sinoite (Si2N2O), (010)-oriented surface, 8.3 Å film / PBE0@PBE / valence band maximum below the vacuum level 7.9 eV
monoclinic Cs2Cr2O7 in Cm, #8 / DFT-r2SCAN / magnetic moment per atom 0.0 μ_B/atom
monoclinic K2SiS3 in C2/m, #12, point defect P_S / the study of a defect (r²SCAN, against HSE06's band edges) / defect formation energy at mid-gap under the most favorable growth conditions 0.90 eV
Li(NH3)I in Cmc21 / vdW-DF3-opt2 / formation energy from the elements -0.7 eV per atom
tetragonal ZrCuGe2 in P4/nmm, #129 / DFT-r2SCAN / density ρ 7.55 g cm⁻³ / E_hull (compound itself excluded from the hull) -15 meV/atom / E_coh per atom 4.84 eV per atom / electronic DOS g(E_F) 0.40 per eV per atom
tetragonal CsRbRe2O8 in I-4, #82 / DD-r²SCANH with spin-orbit coupling / calculated E_gap 8.1 eV
tetragonal KZnSb in P4/nmm, #129, temperature: 300 / PET-OMat, anharmonic (SCPH), on a structure that the potential relaxed and DFT didn't / static ω_min in the supercell (SCPH, ML potential, T = 300 K) 22 cm^-1 / lowest static phonon frequency among unit-cell-doubling modes at 300 K from SCPH using a machine-learning interatomic potential 22 cm^-1 / anharmonicity score σ^A with quantum zero-point fluctuations at 300 K from SCPH using an MLIP 0.35 / MLIP-based SCPH lattice vibrational free energy at 300 K -62.9 meV/atom / onset temperature of phonon stability (SCPH, ML potential) 0.0 K / σ^A (300 K, SCPH, MLIP, no zero-point motion) 0.34
orthorhombic Al4CO4 in Cmc21, #36 / DFT-r2SCAN / formation energy from the elements -2.5 eV per atom; vs experiment: formation enthalpy = -2303 kJ/mol (powder, 298.15 K, vapour pressure measurements)
tetragonal TeMoO6 in P4/mbm, #127, at 10 GPa / DFT-PBEsol (remark: doubtful) / effective mass of electrons 0.16 m0
Rh2F13 in P-1 / DFT-r2SCAN / maximum magnetic moment on an individual atom 1.32 Bohr magnetons / magnetization 0.00 T / energy gain of the FM state over the most stable alternative spin configuration -10 meV per magnetic atom
rhombohedral Li5Ni3O8 in R-3m, #166, double counting: following, kelvin: 600 / PBEsol+DMFT at 600 K, paramagnetic / PM-state E_gap (DMFT) 0.0 eV / DFT+DMFT mass enhancement factor 1.7 / Sommerfeld parameter γ per f.u. in dynamical mean-field theory (DMFT) 44.4 mJ/(mol K²) / largest persistent on-site moment along one axis in the paramagnetic DMFT solution 0.4 Bohr magnetons / largest unscreened (instantaneous) local moment along one axis within DMFT 1.23 Bohr magnetons
trigonal Mo2TeO8 in P-3m1, #164 / r²SCAN+D4 / atomic volume 16 Å³/atom